Computed values

r2SCAN meta-GGA gives Mg2N3Sb (#39) a crystal density of 4.15 g/cc, a signed distance to the hull of all other phases (positive above) of 67 meV per atom and a cohesive energy of the solid of 3.85 eV atom⁻¹.
GW (G₀W₀@PBEsol) predicts that AsGa (uniaxial strain ε = -0.5% along [110]) has a calculated VBM–CBM gap of 1.30 eV. In experiments on unstrained AsGa (sphalerite, F-43m), the band gap is 1.43 eV (at Γ).
DFT-LDA predicts that CrB-type BNi ((100) in-plane biaxial strain of -3.6%, no out-of-plane cell relaxation) has a mean density of states in a window of roughly ±0.2 eV centred on EF of 0.259 states/eV per atom, a mean Fermi velocity ⟨vF⟩ of 4.650 10⁵ m/s, a strain energy of 48.65 meV per atom and an average in-plane stress (tensile positive) of -31.01 GPa.
r2SCAN meta-GGA gives NaN3 (R-3m) (at 5 GPa) a volume of 12.4 Å³ per atom.
GGA-PBEsol gives ordered NbAs0.5P0.5 (#25) (superlattice period 1 + 1) a formation energy from the elements of -0.92 eV atom⁻¹.
r2SCAN meta-GGA predicts that Au2PdSn (P-6m2) (remark: without LO-TO splitting) has a highest phonon wavenumber at q = 0 (without LO–TO splitting) of 164 cm-1.
GGA-PBE gives CuInTe2 (P3m1) a volume of 31.3 Å³ per atom. Experiment gives CuInTe2 (I-42d) a volume of 29.33 Å³/atom (diffraction).
TPSS gives GaAlPSb (Pmm2) a lowest zone-centre optic mode frequency (negative when imaginary) of 59.97 cm-1.
GGA-PBEsol predicts that LaAl3O6 (P3m1) has a calculated VBM–CBM gap of 2.44 eV.
PET-OMat-S (machine-learned potential) predicts that AgAl3PtRh (#99) has a lowest zone-centre optic mode frequency (negative when imaginary) of 57.87 cm-1.
GGA-PBE gives Al3Gd6Zn (#35) a magnetization M of 4.69 μB/atom.
r2SCAN meta-GGA predicts that Ag4AlO2Pd (#164) has a calculated VBM–CBM gap of 0.00 eV.